Calculated properties

Crystal, Symmetry, Case, Method, Remark, Result, observed
BiTaS₂, "P6̄m2, No. 187", -, "r2SCAN+rVV10, for the best-conducting or the mean polarisation", -, lowest plasmon resonance energy (max-conductivity or avg. polarization) 20.14 eV, -
CaAlSiH, P3m1, -, PET-OMAD-S (machine-learned potential), -, G_Hill 38.34 GPa; Hill-averaged Young's modulus 93.40 GPa; second-order elastic constant C11 143.2 GPa; second-order elastic constant C12 50.45 GPa; second-order elastic constant C13 28.42 GPa; second-order elastic constant C33 56.62 GPa, -
CsCl-type YAu, -, -, PBEsol, -, "second-order elastic constant C44 37.16 GPa; direction-averaged Drude plasma frequency 5.388 eV; direction-averaged ρλ 11.75 10⁻¹⁶ Ω m²; Poisson's ratio ν_H in the Hill approximation 0.349; speed of sound (longitudinal, polycrystalline) 3.625 km/s; transverse sound velocity v_t of the polycrystalline aggregate 1.747 km/s", -
hcp Hf, P63/mmc, -, PBE, -, "near-Fermi-level density of states (DOS, window half-width ≈ 0.4 eV) 0.863 states/eV per atom", -
BaAg₂SnS₄, "I222, No. 23", -, r2SCAN, -, net spin moment 0.00 μ_B/atom, -
TaHfC₂, "P4/mmm, No. 123", -, PET-MAD-S 1.6 (machine-learned potential), without LO-TO splitting, maximum zone-center phonon frequency (no LO-TO splitting) 609 cm⁻¹, -
wurtzite zinc(II) sulfide, -, -, rSCAN, -, calculated VBM–CBM gap 2.85 eV, "band gap = 3.91 eV (2H, 2 K, gap at Gamma)"
Cs₂MoBr₆, "I4/mmm, No. 139", -, LDA, -, TD-DFT optical penetration depth δ_p at λ = 30.4 nm 51.4 nm; TD-DFT optical penetration depth δ_p at λ = 58.4 nm 12.9 nm; 30.4 nm reflectivity calculated with time-dependent DFT 0.34 %; 58.4 nm reflectivity calculated with time-dependent DFT 8.6 %; ratio of the absorption depth at 30.4 nm to that at 58.4 nm 4.0, -
Ca(SeH)Br, "P6₃mc, No. 186", -, r2SCAN+rVV10, -, density ρ 3.16 g/cm³; energy above the convex hull of competing phases 61 meV/atom; cohesive energy per atom 3.57 eV per atom, -
V3O4, P-1, -, r2SCAN+U, -, "largest site-resolved magnetic moment 1.92 Bohr magnetons; μ_0M_s 0.00 T; magnitude of the spin polarisation P at the Fermi energy 0.0 %; lowest energy among non-FM spin configurations, referenced to FM -92 meV per magnetic atom", -
LiSrBe₃F₉, "R3, No. 146", -, HSE06, -, calculated E_g^dir 9.63 eV, -
hcp metallic lithium, "P6₃/mmc, No. 194", -1.5% uniaxial strain along [0001], PBEsol, -, mean atomic volume 20.0 Å³ per atom, "unstrained Li (P63/mmc): volume = 21.34 Å³/atom (78 K, diffraction)"
LaTaO4, Pbcm, -, r2SCAN+rVV10, -, maximum Brillouin figure of merit n⁷p²/(ρv) 461.9 10⁻⁹ m² s/kg; pressure coefficient of the mean refractive index 2.65 10⁻³ per GPa; stress-optical constant C_max 12.03 per TPa; maximum acousto-optic figure of merit M_2 for longitudinal waves 18.8 10⁻¹⁵ s³/kg, -
ScZr₇Co₁₆In₈, "Fm3̄m, No. 225", -, r2SCAN, -, net spin moment 0.00 μ_B/atom, -
MoW₂, "I4/mmm, No. 139", -, PET-OMAD-S (machine-learned potential), -, "second-order elastic constant C44 108.5 GPa; Poisson's ratio ν_H in the Hill approximation 0.326; speed of sound (longitudinal, polycrystalline) 5.131 km/s; transverse sound velocity v_t of the polycrystalline aggregate 2.606 km/s; Debye temperature Θ_D from the average sound velocity 348.1 K", -
CsCl-type MgLu, -, -, MACE-MPA-0 (machine-learned potential), -, incompressibility 47 GPa, -